Within LC-ωPBE, zirconium nickel stannide half-Heusler (r2SCAN-optimized structure) is found to have a calculated Eg of 4.01 eV. When it is measured, the band gap is 0.45 eV (half-Heusler, single crystal, optical reflectivity with Kramers-Kronig analysis).
Within DFT-r2SCAN, cubic nickel orthotitanate (Fd3̄m, #227) is found to have a calculated Eg of 1.99 eV.
MgCN2 (P63/mmc) (-3.6% uniaxial strain along [1-100], other dimensions held) was studied in DFT-r2SCAN, where its calculated Eg equals 3.92 eV.
rhombohedral CdHg₄S₄Se (R3m, #160) was studied in DFT-HSE06, where its calculated Eg equals 0.55 eV.